Calculated properties

DFT (r2SCAN) run on MgNaBN2 (I-4m2, no. 119) finished: unit cell dimension a = 4.081 Å, lattice constant c = 8.852 Å, ρ_calc = 1.940 g/cm^3, nearest-neighbor distance averaged over all atoms = 1.692 Å, average distance d_avg from Na to the 4 nearest atoms = 2.220 Å
DFT (r2SCAN) run on KFeSe2 (C2/c) finished: unit cell dimension a = 7.344 Å, lattice parameter b = 11.77 Å, lattice constant c = 5.658 Å, ρ_calc = 3.749 g/cm^3, nearest-neighbor distance averaged over all atoms = 2.621 Å, conventional unit-cell parameter β = 113.6 degrees
DFT (r2SCAN) run on CdZn3SSeTe2 (Cm, no. 8) finished: unit cell dimension a = 8.453 Å, lattice parameter b = 8.392 Å, lattice constant c = 7.239 Å, ρ_calc = 5.359 g/cm^3, nearest-neighbor distance averaged over all atoms = 2.476 Å, conventional unit-cell parameter β = 125.5 degrees
DFT (PBEsol) run on PdPt7Si4 (I-42m) finished: unit cell dimension a = 5.558 Å, lattice constant c = 11.86 Å, ρ_calc = 14.37 g/cm^3, nearest-neighbor distance averaged over all atoms = 2.459 Å
DFT (r2SCAN) run on Ti2WSi2 (P4/mbm) finished: unit cell dimension a = 6.511 Å, lattice constant c = 3.459 Å, ρ_calc = 7.604 g/cm^3, nearest-neighbor distance averaged over all atoms = 2.466 Å
HSEsol run on AgTi2 (I4/mmm, no. 139) finished: unit cell dimension a = 2.915 Å, lattice constant c = 11.712 Å; vs expt.: a = 2.95 Å (MoSi2 type (C11b))
r²SCAN-L run on 2D layered perovskite cesium antimony iodide finished: unit cell dimension a = 8.515 Å, lattice constant c = 10.497 Å; vs expt.: a = 8.46, c = 10.398 Å (diffraction)
optB86b-vdW run on phenacite-type lithium molybdate finished: unit cell dimension a = 14.367 Å, lattice constant c = 9.593 Å; vs expt.: a = 14.24 Å
PBE+D3 run on CeNaP2Se6 (P2_1/c, no. 14) finished: unit cell dimension a = 11.966 Å, lattice parameter b = 7.608 Å, lattice constant c = 11.570 Å, crystallographic angle β = 111.64 degrees
DFT (r2SCAN) run on chalcopyrite silver aluminum telluride, +1.6% uniaxial strain parallel to [110] finished: unit cell dimension a = 6.427 Å, lattice constant c = 11.96 Å, ρ_calc = 5.243 g/cm^3, nearest-neighbor distance averaged over all atoms = 2.676 Å, smallest first-neighbour distance of tellurium = 2.634 Å, maximum distance from Te to its first-shell neighbors = 2.814 Å; vs expt.: unstrained AgAlTe2 (chalcopyrite, I-42d): a = 6.3, c = 11.84 Å (298 K)
r²SCAN+rVV10 run on germanium monoxide (Imm2, no. 44) finished: unit cell dimension a = 2.956 Å, lattice parameter b = 12.97 Å, lattice constant c = 4.137 Å, ρ_calc = 3.711 g/cm^3, nearest-neighbor distance averaged over all atoms = 1.934 Å, average layer spacing d_avg = 6.486 Å
DFT (r2SCAN) run on V2PtS6, 2D slab finished: unit cell dimension a = 3.090 Å, lattice parameter b = 17.82 Å, separation of the outermost nuclei along the surface normal = 3.504 Å